compound & method & cell volume V [Å³] \\
\hline
BaMoO4 (I41/a, Z = 4, powder XRD) & experiment & 400.1 \\
Mg2La (C15, Fd-3m, Z = 8) & experiment & 665.3 \\
Nd(MnSi)2 (I4/mmm, Z = 2, powder X-ray diffraction) & experiment & 169.6 \\
C6H5O8Tb (P-1, 40 atoms per cell, 293 K, diffraction) & experiment & 410.9 \\
Pb3O4 (PbPb2O4 type, P42/mbc, Z = 4) & experiment & 517.7 \\
Nb5Si3 (tetragonal, I4/mcm, Z = 4, X-ray diffraction) & experiment & 515.2 \\
NbH4C2Br4O2 (Pca21, 104 atoms per cell, 296 K, diffraction) & experiment & 1841 \\
Li2MnF6 (P-3m1, Z = 3, diffraction) & experiment & 281.8 \\
BaSm2ZnO5 (Pnma, 36 atoms per cell, diffraction) & experiment & 527.8 \\
U3Si (tetragonal face-centered, I4/mcm, 16 atoms per cell) & experiment & 314.6 \\
YbFe4Cu3O12 (Pn-3, 40 atoms per cell, 100 K, diffraction) & experiment & 387.3 \\
SiB4 (boron-carbide type, R-3m, hexagonal axes, Z = 9, 300 K, X-ray diffraction) & experiment & 443.1 \\
Cs2NaTbCl6 (Fm-3m, Z = 4, powder X-ray diffraction) & experiment & 1247 \\
Ba2CaMoO6 (tetragonal tilted double perovskite (a0a0c-), I4/m, 20 atoms per cell, 100 K, synchrotron X-ray powder diffraction) & experiment & 292.6 \\
GdRhIn5 (tetragonal, P4/mmm, 7 atoms per cell, single crystal, 300 K, synchrotron x-ray diffraction) & experiment & 158.1 \\
RbI (rock salt, Fm-3m, 8 atoms per cell, X-ray diffraction) & experiment & 390.6 \\
Rb3Mo12PO40 (Pn-3m, Z = 2, 293 K, diffraction) & experiment & 1591 \\
RbAgF3 (tetragonal distorted perovskite, I4/mcm, 20 atoms per cell, 300 K, powder XRD) & experiment & 339 \\
AuSn (NiAs type, P63/mmc, 4 atoms per cell, 298 K) & experiment & 89.34 \\
YbPdCu4 (AuBe5 type, F-43m, 24 atoms per cell) & experiment & 348.9 \\
EuP4HO12 (P-1, 36 atoms per cell, diffraction) & experiment & 468.4 \\
Mn5C12O12 (P6/mmm, Z = 1, 293 K, diffraction) & experiment & 282.5 \\
HgBa2CaCu2O6 (P4/mmm, Z = 1) & experiment & 188.8 \\
Ca(OH)Cl (Cd(OH)Cl type (C27), P63mc, 8 atoms per cell) & experiment & 127.7 \\